DFT results

| formula | symmetry | case | method | result | lab value |
|---|---|---|---|---|---|
| ThAl2As2Se2 | Cccm | temperature: 300, grain: 50 | Boltzmann equation in PET-MAD, on a structure that the potential relaxed and DFT didn't | mean phonon thermal conductivity κph at 300 K from the Peierls-Boltzmann equation with a learned interatomic potential 3.72 W m-1 K-1; lattice thermal conductivity along the most conductive direction at 300 K from the Boltzmann transport equation with a machine-learned potential 4.13 W m-1 K-1; lowest principal lattice thermal conductivity (LTC) at 300 K from a phonon BTE calculation with a machine learning potential (MLP) 3.20 W m-1 K-1; max-to-min anisotropy ratio of the phonon thermal conductivity at 300 K from BTE calculations with a machine-learned force field 1.29; directionally averaged lattice thermal conductivity κL of the isotopically pure crystal at 300 K from the phonon BTE with an ML potential 3.75 W m-1 K-1; MLIP-predicted mean relative line width of the phonon modes at 300 K from the Peierls-Boltzmann equation 1.1 % | - |
| Al5NiSc | P4/mmm, no. 123 | - | r2SCAN meta-GGA | 300 K resistivity of 8-nm-wide square nanowires calculated with the r²SCAN functional 20.4 μΩ·cm | - |
| LaN5ScTa2 | Cmcm, no. 63 | - | DFT (PBE) | bulk modulus B 214 GPa | - |
| N-phase NaNbO3 | - | - | r2SCAN meta-GGA | volume 12 A^3/atom | volume = 11.93 Å³/atom (84 K, diffraction) |
| Se2SnZn | R3m, no. 160 | - | r2SCAN+rVV10 | volume 26 A^3/atom | - |
| NbP | P-6m2, no. 187 | - | DFT (PBEsol) | enthalpy of formation -1.1 eV atom⁻¹ | - |
| CsI | I4/mmm, no. 139 | - | DFT (PBE) | volumetric mass density 2.30 g/cc; cohesive energy per atom 2.54 eV atom⁻¹ | CsI (CsCl type, Pm-3m): density = 4.51 g/cm³; CsI (Pm-3m): cohesive energy = 124.7 kcal/mol |
| fcc Ir | - | - | BLYP | volume 15 A^3/atom | volume = 14.15 Å³/atom (diffraction) |
| BaCo2GdO5 | P4/mmm, no. 123 | - | r2SCAN meta-GGA | total magnetic moment per atom 0.0 μB per atom | - |
| NaLi2P | Fm-3m | - | r2SCAN meta-GGA | softest optical mode frequency at q = 0 (negative if unstable) 188.5 cm-1 | - |
| AlNaSi | Pnma, no. 62 | - | LAK | volumetric mass density 2.24 g/cc; energy relative to the most stable decomposition products 24 meV atom⁻¹ | - |
| cubic AsB | - | - | HSEsol | theoretical VBM–CBM gap 1.8 eV | band gap = 1.82 eV (cubic (zinc blende), single crystal, 300 K, UV-visible absorption) |